First-principles data

Compound  Symmetry  System  Method  Computed band gap [eV]  lab value
MgZr3Pt2  P4/mmm  -  DFT (LDA)  0.00  -
BiCaI₆Tl  P312  -  DFT-HSE06  2.91  -
Al₂GeO₅  C2/c  -  TASK  6.16  -
F₆InKNi  P3̄1c  -  r²SCAN+U  4.78  -
NbVAu2Al2  C2/m  -  DFT (LDA)  0.00  -
K3AlP2  Ibam  -  DFT-r2SCAN  1.27  -
C₃SnTi₄  R3̄m  -  DFT-r2SCAN  0.00  -
K₂O₁₁Sb₄  C2/m  -  DFT-HSE06  3.88  -
As₃Cs₅CuSe₁₂Y₉  P321  -  r²SCAN+rVV10  1.02  -
Ge₆Mg₃P₈  P4₃32  -  DFT-r2SCAN  1.88  -
CrGd₂O₆Ti  P2₁/c  -  r²SCAN+U  1.07  -
BaO  P6₃mc  -  CAM-B3LYP  6.42  BaO (Fm-3m): band gap 3.95 eV
BiTi  P2₁3  -  DFT-HSE06  0.00  -
CuPdRhTi  Pmmm  with the lattice vectors of ZrRhPdCu  r²SCAN+D3(BJ)-ATM  0.00  -
NbPt₂Ru₄Ta  I4/mmm  -  HISS  0.00  -
Pt₃RuSi₄Y₂  P4̄m2  -  DFT-r2SCAN  0.00  -